HfTiTa2B4 in Pmm2
functional: r²SCAN
atomic volume: 11.5 Å³ per atom

ScRhPtZn in F-43m
functional: PET-OMat-S (machine-learned potential)
atomic volume: 15.6 Å³ per atom

MoCo₂Al₃ in P4/mmm
functional: mBEEF
atomic volume: 12.4 Å³ per atom

KNa3Te2 in P-4m2
functional: AM05
atomic volume: 35.9 Å³ per atom

RhSn₂ in I4/mcm
functional: r2SCAN+D3
atomic volume: 19.4 Å³ per atom
observed: volume 19.37 Å³/atom (diffraction)

Mg2ZnO3 in Cc, -2.4% biaxial strain in the (001) plane
functional: PET-OMat-S (machine-learned potential)
atomic volume: 11.9 Å³ per atom

Al2RuMoSe6 in P-1, no spin
functional: r2SCAN+rVV10
atomic volume: 22.1 Å³ per atom

TaNbCu3Al3 in P4mm, -1.5% biaxial strain in the (001) plane
functional: r²SCAN
atomic volume: 14.4 Å³ per atom